Simulation summary

At the r²SCAN level, calcium zinc silicide (Ca2ZnSi3) [P-6m2, #187] shows a formation energy of -0.4 eV atom⁻¹.

According to HSE03, zinc-blende CdTe [F-43m, #216] (at a pressure of 1.5 GPa) has a calculated min. direct gap of 1.390 eV. Measurements on CdTe (zinc blende, F-43m) at ambient pressure find a band gap of 1.5 eV.

According to GLLB-SC, Ge2SSe [P2_1/m, #11] has a calculated min. direct gap of 1.824 eV. In the lab, Ge2SSe (alloy, Pnma) shows a smallest direct gap of 1.38 eV (polarised absorption and photoreflectance).

According to r2SCAN+rVV10, GeSb2Se4 [R-3m] has a net spin moment of 0.0 Bohr magnetons per atom.

At the r²SCAN level, rubidium potassium iron sulfide (RbK2Fe2S4) [Cmcm, #63] shows a density of 2.83 g/cm^3 and an E_coh per atom of 3.70 eV atom⁻¹.

At the EAM (force field) level, the (110) surface of W [Im-3m] (4.5 Å film) shows a surface energy of 2.3 J m-2. Experiment gives W (Im-3m) a mean surface energy of 2.9 J/m².

At the r²SCAN level, Nb2Si [I4/mcm] shows a density of 7.27 g/cm^3, an energy above the convex hull of competing phases of 25 meV atom⁻¹, an E_coh per atom of 6.47 eV atom⁻¹ and a DOS at the Fermi level of 0.60 per eV per atom.

According to PBE+D3, the GaAl2SbAs2(100) surface [I-4m2, #119] (thickness t = 8.4 Å) has a calculated energy gap of 0.8 eV.

According to r²SCAN, B2 WMo has a density of states within about 0.2 eV of the Fermi energy of 0.485 states/eV per atom, an orientationally averaged unscreened plasma frequency of 7.340 eV and a direction-averaged ρλ of 7.544 10⁻¹⁶ Ω m².

According to HSE06+D3, magnesium nickel oxide (Mg3NiO4) [Pm-3m, #221] has a maximum on-site magnetic moment of 1.66 μ_B, a μ_0M of 0.00 T and an energetic preference for ferromagnetism over the lowest-lying alternative ordering of -148 meV per magnetic atom.

At the DD-RSH-CAM with spin-orbit coupling level, Li4GeO4 [Cmcm] shows a calculated smallest vertical gap relative to the band gap E_g, both from DD-RSH-CAM of 0.00 eV.

At the GGA-PBE level, barium iron oxide (BaFeO4) [I4_1/amd, #141] shows a calculated lowest direct bandgap of 1.04 eV.

At the GGA-PBEsol level, intermetallic LiPdIn2 [Fm-3m, #225] (remark: without LO-TO splitting) shows a highest phonon wavenumber at q = 0 (without LO–TO splitting) of 314 cm-1.

At the a study of an altermagnet's splitting in HSE06 (with r2SCAN+U+rVV10's k-mesh correction) level, CrVSCl3 [C2/c, #15] shows an average altermagnetic splitting ⟨ΔE⟩ from HSE06 of 0.093 eV.

According to r2SCAN+rVV10, sodium palladium carbide (Na2PdC2) [P-3m1, #164] has a calculated energy gap of 1.0 eV. Experiment gives it a smallest direct gap of 2.09 eV (powder, diffuse reflectance).

According to a learned potential, Reuss's bound at 300 K, on a structure that the potential relaxed and DFT didn't, hafnium niobium gallium hydride (Hf3Nb2Ga3H) [P6_3/mcm, #193] has a MLIP-predicted bulk modulus (Reuss average) at 300 K of 144.2 GPa.